Simulation summary

formula & space group & system & method & remark & result & lab value \\
\hline
Ba$_{4}$RhAgZn$_{2}$ & P$\bar{6}$m2, hexagonal & - & r²SCAN+rVV10 & - & mean Bader basin volume (Ba) 47.8 Å³; mean Bader basin volume (Rh) 32.0 Å³; mean Bader basin volume (Ag) 30.7 Å³; mean Bader basin volume (Zn) 24.3 Å³ & - \\
RbBiTe2 & R-3m & - & Boltzmann equation in r²SCAN+rVV10 & - & share of the lattice thermal conductivity that is tunnelling between modes at 300 K by the Boltzmann equation in r2SCAN 7.87 %; ratio of the best direction's lattice thermal conductivity to the worst's at 300 K by the Boltzmann equation in r2SCAN 1.17; lattice thermal conductivity in its worst direction at 300 K by the Boltzmann equation in r2SCAN 1.45 W/(m K); mean width of the phonons, as a share of their frequency, at 300 K by the Boltzmann equation in r2SCAN 3.14 %; mean lattice thermal conductivity at 300 K by the Boltzmann equation in r2SCAN 1.62 W/(m K) & - \\
Pt$_{3}$Ir$_{2}$Co$_{5}$ & P3m1, trigonal & - & vdW-DF-cx & doubtful: it includes the strain energy of another functional's geometry & formation energy 0.10 eV per atom & - \\
Sc$_{2}$NiGe$_{3}$ & Cm, monoclinic & - & r²SCAN & - & interband ε2 (0.5 eV) 92; interband ε2 (0.75 eV) 54; interband ε2 (1 eV) 39; interband ε2 (1.25 eV) 31; interband ε2 (1.5 eV) 26; interband ε2 (2 eV) 23 & - \\
CaLaPd$_{2}$Al$_{4}$ & Amm2, orthorhombic & - & r²SCAN & - & elastic constant (C11) 121 GPa; elastic constant (C12) 65.9 GPa; elastic constant (C13) 41.2 GPa; elastic constant (C22) 152 GPa; elastic constant (C23) 49.9 GPa; elastic constant (C33) 78.3 GPa & - \\
PbBiO$_{2}$Br & Cmcm, orthorhombic & - & r²SCAN & - & r2SCAN gap without the coupling 2.40 eV & PbBiO2Br (anti-ThCr2Si2 type): band gap 2.47 eV \\
K$_{4}$UO$_{2}$(PO$_{4}$)$_{2}$ & P4$_{2}$/nmc, tetragonal & - & r²SCAN & - & electrons per atom (filled shells, P 3p) 1.1; band centre from the valence band top (filled shells, P 3p) -4.41 eV; electrons per atom (filled shells, O 2p) 4.9; band centre from the valence band top (filled shells, O 2p) -2.25 eV & - \\
MgInAlTe4 & I-4 & - & r²SCAN+rVV10 & - & electron density of states mass 0.44 m_e; effective density of conduction states at 300 K 7.4e+18 per cm³; distance to the next conduction band 0.71 eV; hole mass 0.77 m_e; hole density of states mass 2.2 m_e; effective density of valence states at 300 K 8.3e+19 per cm³ & - \\
Hg$_{4}$ZnS$_{2}$Se$_{3}$ & Imm2, orthorhombic & - & PET-OMat-S (machine-learned potential) & - & lowest optical phonon at the zone centre (negative if imaginary) 20.63 cm⁻¹ & - \\
Pd$_{3}$Se$_{8}$ & R$\bar{3}$, rhombohedral & - & r²SCAN & - & absorption of a small sphere in water (400 to 700 nm) 19 μm²/μm³; absorption of a small sphere in water (700 to 1350 nm) 9.1 μm²/μm³ & - \\
Ca2Rh3Bi5 & Cmc21 & gap: HSE06 & Meep, on r²SCAN & - & mask's difference in best focus between two pitches 11.1 nm; contrast of the mask's dense lines 93.0 % & - \\
NaScTe$_{2}$ & P$\bar{3}$m1, trigonal & - & r²SCAN & - & mean electron effective mass 0.80 electron masses & - \\
LaZn$_{3}$Ga & I4mm, tetragonal & - & r²SCAN & - & electrons per atom (filled shells, Ga 4s) 1.4; band centre from the Fermi level (filled shells, Ga 4s) -6.39 eV; electrons per atom (filled shells, Ga 4p) 3.1; band centre from the Fermi level (filled shells, Ga 4p) -2.28 eV & - \\
MgB$_{2}$C$_{2}$ & Pnnm, orthorhombic & - & HSE06 & - & formation energy -0.17 eV per atom & - \\
CrFe2C & Pnma & - & HSE06 & - & theoretical band gap 0.00 eV & - \\
Tl(0001) on B-ended ScB2(11−21) (aluminium diboride structure) & - & - & r²SCAN+rVV10 & - & work of separation 1.43 J/m²; work of adhesion (at most twice the metal's surface energy) 0.94 J/m²; contact angle 0 degrees; spacing 2.14 Å & - \\
Ta$_{4}$Cr & R$\bar{3}$m, rhombohedral & on the lattice of V4Cr & PBEsol & - & lowest optical phonon at the zone centre (negative if imaginary) 175.7 cm⁻¹ & - \\
sphalerite ZnTe & - & Mo interstitial defect, in the growth that favours it most & r²SCAN+rVV10 with HSE06 band edges & - & formation energy with Fermi level at valence band top (charge -3) 11.70 eV & - \\
rock-salt TiC & Fm-3m & - & revPBE+D3 & - & isotropic shear modulus 200 GPa; isotropic Young's modulus 481 GPa; isotropic Poisson's ratio 0.204; elastic constant C11 591 GPa; elastic constant C12 111 GPa; elastic constant C13 111 GPa & shear modulus 188.51 GPa, Young's modulus 460 GPa (sound velocity), Poisson's ratio 0.19 (ceramic, 298 K, hot-pressed, pulse echo overlap), C11 500 GPa (cubic, single crystal, 298 K), C12 110 GPa (single crystal) \\
orthorhombic TiSi(001)/hexagonal Si$_{3}$N$_{4}$(0001) Schottky contact & - & - & r²SCAN+rVV10 with HSE06 band edges & this method failed a lab check: a barrier's change between two metals on one substrate & electron barrier 3.37 eV; hole barrier 2.42 eV & - \\
In$_{5}$S$_{8}$ & F$\bar{4}$3m, cubic & - & r²SCAN & - & interband ε2 (0.5 eV) 7.5; interband ε2 (0.75 eV) 2.5; interband ε2 (1 eV) 1.6; interband ε2 (1.25 eV) 1.2; interband ε2 (1.5 eV) 0.41; interband ε2 (2 eV) 0.57 & - \\
Sc2ZrIn3 & P4/mmm & - & r²SCAN & metallic, and in good metals electrons carry most of the heat & bulk over shear modulus 1.75; longitudinal sound speed 4.66 km/s; transverse sound speed 2.65 km/s; mean sound speed 2.95 km/s; Debye temperature 313 K; minimum lattice thermal conductivity 0.70 W/(m K) & - \\
MnFeRu$_{2}$ & P4/mmm, tetragonal & - & r²SCAN & - & shear modulus 102 GPa; Young's modulus 265 GPa; Poisson ratio 0.30; density 9.83 g/cm³; hydrostatic bulk modulus 217 GPa; universal anisotropy index 1.5 & - \\
CrGe & P2$_{1}$3, cubic & at 600 K & r²SCAN & metallic, and in good metals electrons carry most of the heat; the lattice part leaves out scattering by electrons, so may be too high & lattice thermal conductivity 1.9 W/(m K); isotopically pure lattice thermal conductivity 2.0 W/(m K); lattice thermal conductivity in 100 nm grains 1.6 W/(m K); lattice thermal diffusivity 0.70 mm²/s; isochoric heat capacity 2.78 MJ/(m³ K); heat capacity weighted anharmonic linewidth percent of frequency 4.3 & - \\
Cd$_{6}$Se$_{5}$Te & C2/m, monoclinic & at 2 GPa & r²SCAN & - & volume 23.3 Å³ per atom & - \\
hexagonal CuScO$_{2}$(11$\bar{2}$2)/cubic BaSnO$_{3}$(100) heterojunction, coincidence cell 2 & - & - & r²SCAN+rVV10 with HSE06 band edges & - & valence offset (film less substrate) 0.717 eV; conduction offset (film less substrate) 1.78 eV & - \\
MnAu$_{6}$Ge & I4/mmm, tetragonal & - & r²SCAN & - & interband ε2 (0.5 eV) 74; interband ε2 (0.75 eV) 51; interband ε2 (1 eV) 44; interband ε2 (1.25 eV) 33; interband ε2 (1.5 eV) 22; interband ε2 (2 eV) 15 & - \\
TaOI$_{2}$ & C2/m, monoclinic & - & r²SCAN+rVV10 & - & energy above hull 0.0 meV/atom; cohesive energy 5.00 eV/atom; density 6.97 g/cm³; formation energy with spin-orbit coupling -1.460 eV/atom & - \\
RbFeTe$_{2}$ & C2/c, monoclinic & - & HSE06 & - & theoretical band gap 1.37 eV & - \\
La$_{2}$Mn$_{3}$IrSi$_{4}$ & P$\bar{4}$m2, tetragonal & - & r²SCAN & - & formation energy -0.76 eV per atom & - \\
Zr3Mn7Fe2 & R-3m & - & r²SCAN & - & site moments (Fe) 1.92 μB & - \\
AgCuAl$_{2}$O$_{4}$ & P$\bar{6}$m2, hexagonal & +0.5% biaxial strain in the (0001) plane & r²SCAN & - & energy relative to the unstrained cell 0.499 meV/atom; mean in-plane stress, positive in tension 1.897 GPa & - \\